Calculated properties

| compound | space group | case | experiment | method | remark | result |
|---|---|---|---|---|---|---|
| FeSbSe | Pmn21, orthorhombic | double counting: fixed, kelvin: 600 | - | PBEsol+DMFT at 600 K with a fixed double counting, paramagnetic | - | DMFT gap in the paramagnetic phase 0.0 eV; m*/m_band (DMFT) 2.4; Sommerfeld coefficient γ per formula unit from DMFT 25.0 mJ/(mol K²); largest long-lived local moment of the paramagnet along a single axis from dynamical mean-field theory 0.9 Bohr magnetons; largest DMFT instantaneous on-site magnetic moment (z component) 1.90 Bohr magnetons |
| CsNi2Se2 | I4/mmm, tetragonal | double counting: fixed, kelvin: 600 | CsNi2Se2 (I4/mmm): band gap 0 eV (metallic, no gap) | PBEsol+DMFT at 600 K with a fixed double counting, paramagnetic | - | DMFT gap in the paramagnetic phase 0.0 eV; m*/m_band (DMFT) 1.9; Sommerfeld coefficient γ per formula unit from DMFT 33.4 mJ/(mol K²); largest long-lived local moment of the paramagnet along a single axis from dynamical mean-field theory 0.4 Bohr magnetons; largest DMFT instantaneous on-site magnetic moment (z component) 1.07 Bohr magnetons |
| C2DyMn | Amm2, orthorhombic | double counting: fixed, kelvin: 600 | - | PBEsol+DMFT at 600 K with a fixed double counting, paramagnetic | 4f levels left out; 4f moments left out | DMFT gap in the paramagnetic phase 0.0 eV; long-time local moment from DMFT 1.8 Bohr magnetons; DMFT local moment μ_loc (instantaneous) 2.52 Bohr magnetons |
| Mn2NiPtSb2 | P-4m2 | double counting: fixed, kelvin: 600 | - | PBEsol+DMFT at 600 K with a fixed double counting, paramagnetic | - | DMFT gap in the paramagnetic phase 0.0 eV; largest long-lived local moment of the paramagnet along a single axis from dynamical mean-field theory 3.9 Bohr magnetons; largest DMFT instantaneous on-site magnetic moment (z component) 3.96 Bohr magnetons |
| CoRh2Zn | Fm-3m, cubic | double counting: fixed, kelvin: 600 | - | PBEsol+DMFT at 600 K with a fixed double counting, paramagnetic | - | DMFT gap in the paramagnetic phase 0.0 eV; largest long-lived local moment of the paramagnet along a single axis from dynamical mean-field theory 1.9 Bohr magnetons; largest DMFT instantaneous on-site magnetic moment (z component) 2.08 Bohr magnetons |
| Ba4O7Ti2 | C2/m, monoclinic | double counting: fixed, kelvin: 600 | - | PBEsol+DMFT at 600 K with a fixed double counting, paramagnetic | - | DMFT gap in the paramagnetic phase 0.0 eV; largest long-lived local moment of the paramagnet along a single axis from dynamical mean-field theory 0.2 Bohr magnetons; largest DMFT instantaneous on-site magnetic moment (z component) 1.32 Bohr magnetons |
| CoO4Sr2 | I4/mmm, tetragonal | double counting: following, kelvin: 600 | - | PBEsol+DMFT at 600 K, paramagnetic | - | DMFT gap in the paramagnetic phase 0.0 eV; largest long-lived local moment of the paramagnet along a single axis from dynamical mean-field theory 1.5 Bohr magnetons; largest DMFT instantaneous on-site magnetic moment (z component) 1.90 Bohr magnetons |
| C4FeGd2Mn | Pmm2, orthorhombic | double counting: fixed, kelvin: 600 | - | PBEsol+DMFT at 600 K with a fixed double counting, paramagnetic | - | DMFT gap in the paramagnetic phase 0.0 eV; m*/m_band (DMFT) 2.7; Sommerfeld coefficient γ per formula unit from DMFT 44.7 mJ/(mol K²); long-time local moment from DMFT 1.7 Bohr magnetons; DMFT local moment μ_loc (instantaneous) 2.51 Bohr magnetons |
| rocksalt CoH | - | double counting: fixed, kelvin: 600 | - | PBEsol+DMFT at 600 K with a fixed double counting, paramagnetic | - | DMFT gap in the paramagnetic phase 0.0 eV; largest long-lived local moment of the paramagnet along a single axis from dynamical mean-field theory 1.3 Bohr magnetons; largest DMFT instantaneous on-site magnetic moment (z component) 1.70 Bohr magnetons |
| Co8Cu3Ni3 | P4/mmm, tetragonal | double counting: fixed, kelvin: 600 | - | PBEsol+DMFT at 600 K with a fixed double counting, paramagnetic | - | DMFT gap in the paramagnetic phase 0.0 eV; m*/m_band (DMFT) 2.3; Sommerfeld coefficient γ per formula unit from DMFT 217.6 mJ/(mol K²); largest long-lived local moment of the paramagnet along a single axis from dynamical mean-field theory 0.9 Bohr magnetons; largest DMFT instantaneous on-site magnetic moment (z component) 1.65 Bohr magnetons |
| AuF6Ni | R-3, rhombohedral | double counting: following, kelvin: 600 | - | PBEsol+DMFT at 600 K, paramagnetic | - | DMFT gap in the paramagnetic phase 0.0 eV; largest long-lived local moment of the paramagnet along a single axis from dynamical mean-field theory 1.9 Bohr magnetons; largest DMFT instantaneous on-site magnetic moment (z component) 1.92 Bohr magnetons |
| CrNiP | P-62m | double counting: fixed, kelvin: 600 | - | PBEsol+DMFT at 600 K with a fixed double counting, paramagnetic | - | DMFT gap in the paramagnetic phase 0.0 eV; largest long-lived local moment of the paramagnet along a single axis from dynamical mean-field theory 2.5 Bohr magnetons; largest DMFT instantaneous on-site magnetic moment (z component) 3.03 Bohr magnetons |